Simulation summary

CuMg$_{2}$GaSe$_{4}$ (space group I$\bar{4}$2m) / HSE06 / calculated least direct gap 2.22 eV
Sr$_{2}$SnSe$_{3}$F$_{2}$ (space group Pnma) / r²SCAN / calculated least direct gap 1.91 eV / calculated band gap with spin-orbit coupling 1.80 eV; vs measured: Sr2SnSe3F2 (orthorhombic): band gap 2.24 eV
Mo$_{2}$SeS$_{3}$ (space group P3m1) / GW (G0W0 from r²SCAN) / calculated least direct gap 1.55 eV / quasiparticle weight at valence top 0.75 / quasiparticle weight at conduction bottom 0.74 / calculated band gap with spin-orbit coupling 1.10 eV / calculated least direct gap with spin-orbit coupling 1.46 eV; vs measured: Mo2SeS3 (alloy, P63/mmc): optical gap 1.79 eV (1 layer, photoluminescence)
PbPu$_{2}$Cl$_{8}$ (space group C2/m) / r²SCAN+rVV10 / calculated least direct gap 0.99 eV / calculated band gap with spin-orbit coupling 0.81 eV
HfMoO$_{4}$ (space group I4$_{1}$/amd) / HSE06 / calculated least direct gap 3.66 eV
FeCO3 (space group C2/c) / HSE06 / calculated least direct gap 3.92 eV
Pb$_{2}$Si$_{23}$O$_{47}$(O$_{2}$) (space group P1) / HSE06 / calculated least direct gap 5.37 eV / calculated band gap with spin-orbit coupling 5.09 eV
Ti2Pd2GaSb (space group I-42d) / HSE06 / calculated least direct gap 0.82 eV / calculated band gap with spin-orbit coupling 0.80 eV / calculated least direct gap with spin-orbit coupling 0.80 eV